SrMg<sub>2</sub>N<sub>2</sub> [P-3m1, trigonal], +0.8% uniaxial strain along [11-20] / DFT-PBEsol / average volume per atom 14.3 Å³/atom
MgO [Fm-3m], -1.6% uniaxial strain along [001] / LAK / average volume per atom 9.2 Å³/atom; vs lab value: unstrained MgO (Fm-3m): volume = 9.34 Å³/atom (diffraction)